{"formula": "C₆H₁₀N₂₂O₄", "sg": "P1̄, no. 2", "xc": "rVV10", "remark": "without LO-TO splitting", "top zone-centre optical mode [cm^-1]": 3459, "experimental value": "highest zone-centre phonon 3417 cm⁻¹ (infrared)"}
{"formula": "CaCuSb", "sg": "P63/mmc", "xc": "PET-OMat-S (machine-learned potential)", "remark": "without LO-TO splitting", "top zone-centre optical mode [cm^-1]": 207}
{"formula": "PtSnTe₄", "sg": "Imma, no. 74", "xc": "PET-MAD-S 1.6 (machine-learned potential)", "remark": "without LO-TO splitting", "top zone-centre optical mode [cm^-1]": 171}
{"formula": "Ba5In", "sg": "P4/mmm", "case": "+2.4% biaxial strain in the (100) plane", "xc": "r2SCAN", "remark": "without LO-TO splitting", "top zone-centre optical mode [cm^-1]": 81}
{"formula": "SnCdPb₂Se₄", "sg": "R3m, no. 160", "case": "+0.8% uniaxial strain along [0001]", "xc": "PBEsol", "remark": "without LO-TO splitting", "top zone-centre optical mode [cm^-1]": 157}
{"formula": "Al₂Ga₂N₃As", "sg": "Pmm2, no. 25", "xc": "PBEsol", "remark": "without LO-TO splitting", "top zone-centre optical mode [cm^-1]": 642}
{"formula": "Gd4Hf3O12", "sg": "P-1", "xc": "r2SCAN", "remark": "without LO-TO splitting", "top zone-centre optical mode [cm^-1]": 720}
{"formula": "CaRbSbI₆", "sg": "P312, no. 149", "case": "+1.5% biaxial strain in the (0001) plane", "xc": "SG4", "remark": "without LO-TO splitting", "top zone-centre optical mode [cm^-1]": 184}